{"compound": "GdTeI6", "space_group": "P1", "method": "r²SCAN", "highest magnetic moment on any atom [Bohr magnetons]": 7.00, "saturation magnetic polarisation Js [T]": 0.00, "energy by which FM order is favored over the best competing order [meV per magnetic atom]": -4}
{"compound": "Sr2LaFe3O9", "space_group": "P-3c1", "method": "r2SCAN+U", "highest magnetic moment on any atom [Bohr magnetons]": 3.75, "saturation magnetic polarisation Js [T]": 0.00, "energy by which FM order is favored over the best competing order [meV per magnetic atom]": -19, "observed": "ordered moment = 3.28 μB (for Fe, 5 K, neutron powder diffraction)"}
{"compound": "CsCu(ClO4)Cl2", "space_group": "Cmcm", "method": "r²SCAN", "highest magnetic moment on any atom [Bohr magnetons]": 0.58, "saturation magnetic polarisation Js [T]": 0.00, "energy by which FM order is favored over the best competing order [meV per magnetic atom]": -9}
{"compound": "Gd3Mg4Ag8", "space_group": "Fm-3m", "method": "r²SCAN", "highest magnetic moment on any atom [Bohr magnetons]": 7.29, "saturation magnetic polarisation Js [T]": 0.28, "magnitude of the spin polarization at the Fermi level [%]": 4, "energy by which FM order is favored over the best competing order [meV per magnetic atom]": -35}
{"compound": "Mn3CN", "space_group": "C2/m", "method": "r²SCAN", "highest magnetic moment on any atom [Bohr magnetons]": 3.18, "saturation magnetic polarisation Js [T]": 0.00, "magnitude of the spin polarization at the Fermi level [%]": 0.0, "energy by which FM order is favored over the best competing order [meV per magnetic atom]": -171}
{"compound": "V2Mn2Fe5Al4", "space_group": "Cmcm", "method": "r²SCAN", "highest magnetic moment on any atom [Bohr magnetons]": 3.49, "saturation magnetic polarisation Js [T]": 0.50, "magnitude of the spin polarization at the Fermi level [%]": 25, "energy by which FM order is favored over the best competing order [meV per magnetic atom]": 6}
{"compound": "Ac2NiCoO6", "space_group": "P4/mmm", "method": "r²SCAN", "highest magnetic moment on any atom [Bohr magnetons]": 1.60, "saturation magnetic polarisation Js [T]": 0.28, "magnitude of the spin polarization at the Fermi level [%]": 13, "energy by which FM order is favored over the best competing order [meV per magnetic atom]": 30}
{"compound": "Sc2Al", "space_group": "I4/mcm", "method": "r²SCAN", "highest magnetic moment on any atom [Bohr magnetons]": 0.31, "saturation magnetic polarisation Js [T]": 0.21, "magnitude of the spin polarization at the Fermi level [%]": 23, "energy by which FM order is favored over the best competing order [meV per magnetic atom]": 14}
{"compound": "CuMn2F6", "space_group": "C2/m", "method": "r²SCAN", "highest magnetic moment on any atom [Bohr magnetons]": 4.11, "saturation magnetic polarisation Js [T]": 0.96, "energy by which FM order is favored over the best competing order [meV per magnetic atom]": 10.1}
{"compound": "SrCrC3I4", "space_group": "C2/m", "method": "r2SCAN+rVV10", "highest magnetic moment on any atom [Bohr magnetons]": 3.76, "saturation magnetic polarisation Js [T]": 0.00, "energy by which FM order is favored over the best competing order [meV per magnetic atom]": -4}
{"compound": "Sr3EuO4", "space_group": "Cmmm", "method": "r²SCAN", "highest magnetic moment on any atom [Bohr magnetons]": 6.67, "saturation magnetic polarisation Js [T]": 0.60, "magnitude of the spin polarization at the Fermi level [%]": 90, "energy by which FM order is favored over the best competing order [meV per magnetic atom]": 5}
{"compound": "Ba2MnSb2", "space_group": "Ibam", "method": "r2SCAN+rVV10", "highest magnetic moment on any atom [Bohr magnetons]": 4.19, "saturation magnetic polarisation Js [T]": 0.00, "energy by which FM order is favored over the best competing order [meV per magnetic atom]": -125}
{"compound": "SrRuSiO5", "space_group": "C2/c", "method": "r²SCAN", "highest magnetic moment on any atom [Bohr magnetons]": 0.80, "saturation magnetic polarisation Js [T]": 0.00, "energy by which FM order is favored over the best competing order [meV per magnetic atom]": -155.5}
{"compound": "CsCrF4", "space_group": "P-62m", "method": "r2SCAN+rVV10", "highest magnetic moment on any atom [Bohr magnetons]": 2.33, "saturation magnetic polarisation Js [T]": 0.00, "energy by which FM order is favored over the best competing order [meV per magnetic atom]": -22}
{"compound": "Y2Re2O7", "space_group": "Fd-3m", "method": "r²SCAN", "highest magnetic moment on any atom [Bohr magnetons]": 1.42, "saturation magnetic polarisation Js [T]": 0.00, "energy by which FM order is favored over the best competing order [meV per magnetic atom]": -78}
{"compound": "SrFe2O(BO3)2", "space_group": "R-3", "method": "r2SCAN+U", "highest magnetic moment on any atom [Bohr magnetons]": 3.68, "saturation magnetic polarisation Js [T]": 0.00, "energy by which FM order is favored over the best competing order [meV per magnetic atom]": -165}
{"compound": "Lu2NiCoO6", "space_group": "P2_1/c", "method": "HSE06", "highest magnetic moment on any atom [Bohr magnetons]": 1.64, "saturation magnetic polarisation Js [T]": 0.34, "energy by which FM order is favored over the best competing order [meV per magnetic atom]": 22}
{"compound": "NaV4O10", "space_group": "P21/m", "method": "r2SCAN+U", "highest magnetic moment on any atom [Bohr magnetons]": 0.36, "saturation magnetic polarisation Js [T]": 0.06, "energy by which FM order is favored over the best competing order [meV per magnetic atom]": 2}
{"compound": "RbCr2OSe2", "space_group": "P4/mmm", "method": "r2SCAN+rVV10", "highest magnetic moment on any atom [Bohr magnetons]": 2.64, "saturation magnetic polarisation Js [T]": 0.00, "magnitude of the spin polarization at the Fermi level [%]": 0.0, "energy by which FM order is favored over the best competing order [meV per magnetic atom]": -98}
{"compound": "LuFe5Al7", "space_group": "Imm2", "method": "r²SCAN", "highest magnetic moment on any atom [Bohr magnetons]": 2.67, "saturation magnetic polarisation Js [T]": 0.65, "magnitude of the spin polarization at the Fermi level [%]": 20, "energy by which FM order is favored over the best competing order [meV per magnetic atom]": 18}
{"compound": "La2Co5C3", "space_group": "P4/mbm", "method": "r²SCAN", "highest magnetic moment on any atom [Bohr magnetons]": 1.48, "saturation magnetic polarisation Js [T]": 0.40, "magnitude of the spin polarization at the Fermi level [%]": 39, "energy by which FM order is favored over the best competing order [meV per magnetic atom]": 27}
{"compound": "NaV4O5", "space_group": "P1", "method": "r2SCAN+U", "highest magnetic moment on any atom [Bohr magnetons]": 2.18, "saturation magnetic polarisation Js [T]": 0.00, "energy by which FM order is favored over the best competing order [meV per magnetic atom]": -200}
{"compound": "BiCrCl6", "space_group": "P-31c", "method": "r2SCAN+rVV10", "highest magnetic moment on any atom [Bohr magnetons]": 2.69, "saturation magnetic polarisation Js [T]": 0.00, "energy by which FM order is favored over the best competing order [meV per magnetic atom]": -1}
{"compound": "PrNi5", "space_group": "P6/mmm", "method": "r²SCAN", "remark": "4f moments left out", "highest magnetic moment on any atom [Bohr magnetons]": 0.50, "saturation magnetic polarisation Js [T]": 0.26, "magnitude of the spin polarization at the Fermi level [%]": 52, "energy by which FM order is favored over the best competing order [meV per magnetic atom]": 27}